First-principles data

compound & space group & system & method & remark & result & measured \\
\hline
hexagonal ZrO & P-62m & - & HSE06 + SOC & - & intrinsic Seebeck coefficient at 300 K with DOS scattering -88 uV/K; intrinsic Seebeck coefficient at 600 K with DOS scattering -69 uV/K; intrinsic Seebeck coefficient at 900 K with DOS scattering -62 uV/K & - \\
C$_{14}$H$_9$MnO$_7$ & P-1, triclinic & - & hybrid DFT (HSE06) & - & calculated energy band gap 3.72 eV & - \\
MgSe$_4$Zn$_3$ & P-43m, cubic & zinc-on-selenium antisite defect (Zn$_{\mathrm{Se}}$), at the allowed chemical potentials that minimize its formation energy & r²SCAN with HSE06 band edges & - & defect formation energy ΔH$_D$,q (q = +2, E$_F$ = E$_V$) -0.13 eV; defect formation energy ΔH$_D$,q (q = +1, E$_F$ = E$_V$) 1.32 eV; defect formation energy ΔH$_D$,q (q = 0, E$_F$ = E$_V$) 2.99 eV; defect formation energy ΔH$_D$,q (q = -1, E$_F$ = E$_V$) 5.28 eV; defect formation energy ΔH$_D$,q (q = -2, E$_F$ = E$_V$) 8.20 eV & - \\
Cr$_3$LaO$_{12}$Ti$_4$ & Im-3, cubic & - & hybrid DFT (HSE06) & - & calculated energy band gap 0.00 eV & - \\
C6H15N3O7 & P21 & at 2 GPa & rVV10 & - & V/N 7.9 A^3/atom & C6H15N3O7 (P21) at ambient pressure: volume 8.83 Å³/atom (293 K, diffraction) \\
AgCl$_8$Cu$_2$Ir & P-1, triclinic & - & r²SCAN+U & - & net spin moment 0.00 μB/atom & - \\
Ce2HfSe5 & Pnma & - & DFT (r2SCAN) & - & nearest-neighbour Hf–Se distance 2.67 Å; nearest-neighbour Ce–Se distance 3.04 Å & - \\
TiPdNiSn & F-43m & (110) surface, 11.0 Å film & DFT (PBEsol) & - & DOS near E$_F$ (about ±0.2 eV) 0.902 states/eV per atom & - \\
Ta2O5 & Pmmn & holes & r²SCAN + SOC & - & 600 K Seebeck coefficient when doped to 1e+18 carriers per cubic centimeter 751 uV/K; 600 K Seebeck coefficient when doped to 1e+19 carriers per cubic centimeter 553 uV/K; 600 K Seebeck coefficient when doped to 1e+20 carriers per cubic centimeter 356 uV/K; 600 K Seebeck coefficient when doped to 1e+21 carriers per cubic centimeter 170 uV/K & - \\
Ga$_3$IrLa$_3$Si$_2$ & P-62m, hexagonal & - & DFT (r2SCAN) & - & Ga quadrupolar coupling constant C$_Q$ (absolute value) 39.5 MHz; highest nuclear quadrupole resonance frequency of gallium 19.9 MHz; zz component of the Si electric-field-gradient tensor in its principal axis system -5.53 ×10²¹ V/m²; (V$_{xx}$ − V$_{yy}$)/V$_{zz}$ at the Si site 0.00 & - \\
Ge$_2$ScTi$_2$Y & P4mm, tetragonal & - & DFT (r2SCAN) & - & Neel temperature 233 K; magnetic transition temperature (MFA) 319 K; width of the magnon spectrum 523 meV & - \\
β-Al$_{0.25}$Ga$_{1.75}$O$_3$–β-Ga$_2$O$_3$ heterointerface (substrate: β-In$_{0.25}$Ga$_{1.75}$O$_3$(001)) & - & - & a dielectric-dependent hybrid + SOC & - & conduction band offset E$_c$(β-Ga$_2$O$_3$) − E$_c$(β-Al$_{0.25}$Ga$_{1.75}$O$_3$) -0.169 eV; calculated band gap E$_g$ of β-Al$_{0.25}$Ga$_{1.75}$O$_3$ 4.956 eV; calculated band gap E$_g$ of β-Ga$_2$O$_3$ 4.800 eV & - \\
Ca$_3$Mo$_2$O$_{14}$Si$_4$ & C2/c, monoclinic & - & r²SCAN+U & - & hull distance 71 meV/atom; mass per unit volume 3.84 g/cc & - \\
HfTe2 & R-3m & - & r²SCAN+rVV10 & - & electronic density of states at the Fermi level N(E$_F$) 0.15 per eV per atom & - \\
F$_6$Fr$_2$TlYb & Fm-3m, cubic & - & DFT (r2SCAN) & - & calculated energy band gap 1.02 eV & - \\
ZnTa$_{0.5}$Sb$_{1.5}$O$_6$ & P4$_2$/mnm, tetragonal & substitutionally disordered alloy & DFT (r2SCAN) & - & formation energy per atom -1.90 eV atom⁻¹ & - \\
Ba$_4$NiO$_8$Sb & Cmmm, orthorhombic & - & r²SCAN+U and HSE06 & - & largest ω$_{LO}$ among the polar modes 640 cm^-1 & - \\
K4CdPd3O8 & C2/m & - & hybrid DFT (HSE06) & - & calculated band gap with SOC 1.90 eV & - \\
BiLaO$_2$S & P3m1, trigonal & - & DFT (r2SCAN) & signs depend on the cell's orientation & electro-optical coefficient r51 -8.89 pm/V; electro-optical coefficient r13 -7.31 pm/V; electro-optical coefficient r33 -1.38 pm/V; electro-optical coefficient r22 0.12 pm/V & - \\
Hg2ZnTe3 & Cc & Te vacancy, site 4a at 0.14 0.08 0.38, in the growth that favours it most & r²SCAN+rVV10 with HSE06 band edges & - & formation energy ΔE$_f$ with the Fermi level at the center of the bandgap 1.46 eV & - \\
ilmenite-type ZnGeO3 & R-3 & - & r²SCAN+rVV10 & - & bulk elastic modulus 203 GPa & - \\
C$_5$H$_8$NO$_8$PSr$_2$ & P-1, triclinic & - & r²SCAN+rVV10 & - & elastic shear modulus 18.4 GPa; modulus of elasticity 45.8 GPa; Poisson's ratio ν 0.24; mass per unit volume 2.61 g/cc; modulus of hydrostatic compression 21.4 GPa; universal elastic anisotropy (A$_U$) 3.5 & - \\
Cl$_2$La$_2$Sn & P-3m1, trigonal & - & r²SCAN+rVV10 shifted to the HSE06 gap & - & refractive index n (λ → ∞) 3.34; ε$_∞$ 11.2; RI at 589 nm 3.11; Δn(λ → ∞) 0.428; optical anisotropy Δn (589 nm) 2.303; direct-transition absorption onset at α = 1 × 10⁴ cm⁻¹ 1.06 eV & - \\
MoSeTe on WSe2 & - & - & r²SCAN+rVV10 & - & binding energy E$_b$ 17.4 meV/Å²; interlayer spacing 3.76 Å; dipole-induced potential step at the interface -0.0487 eV & - \\
AlBa$_2$InO$_5$ & P6$_3$/mmc, hexagonal & - & GW (G₀W₀@r²SCAN) & - & calculated smallest valence-to-conduction band separation at the same k-point 3.94 eV; quasiparticle renormalization factor Z at the VBM 0.77; quasiparticle weight at the conduction band minimum 0.86; calculated band gap with SOC 3.92 eV; calculated direct band gap with SOC 3.92 eV & - \\
AgCd2AlO4 & I-42m & F on O's site & hybrid DFT (HSE06) & - & (0/+) CTL above the VBM 1.34 eV; (0/+) CTL below the CBM 0.02 eV & - \\
GaPtSe$_3$ & P-3m1, trigonal & temperature: 300 & Boltzmann equation in r²SCAN+rVV10 & - & mean phonon thermal conductivity κ$_{ph}$ at 300 K calculated using r2SCAN with van der Waals corrections 23.4 W/m-K; lattice thermal conductivity along the least conductive direction at 300 K (BTE, r2SCAN) 0.77 W/m-K; κ$_{ph}$ anisotropy ratio (max/min, 300 K, r2SCAN-BTE) 45.06; mean relative phonon linewidth at 300 K (BTE, r2SCAN) 0.49 %; coherence fraction κ$_C$/(κ$_P$ + κ$_C$) at 300 K from r2SCAN BTE calculations 0.36 % & - \\
Ba$_4$Pt & P2/m, monoclinic & - & r²SCAN+rVV10 & - & density of states at the Fermi energy including spin-orbit interaction 0.52 per eV per atom & - \\
1L WSi$_2$N$_4$/VSe$_2$ & - & - & r²SCAN+rVV10 & - & W$_{ad}$ (unrelaxed) 0.307 J/m²; interfacial spacing 3.40 Å; contact work function 5.23 eV; change in E$_{vac}$ after adding the 2D layer -0.204 eV & - \\
AsNTi$_3$ & P6$_3$/mmc, hexagonal & - & SCAN+rVV10 & - & calculated energy band gap 0.00 eV & - \\
Mn$_2$Ni$_3$Pt$_3$(001) & Pmmm, orthorhombic & outermost layer NiPt, subsurface MnPt & DFT (r2SCAN) & - & workfunction 5.05 eV & - \\
Au$_6$TiY$_2$ & P6/mmm, hexagonal & - & DFT (LDA) & doubtful: it includes the strain energy of another functional's geometry & formation energy per atom -0.56 eV atom⁻¹ & - \\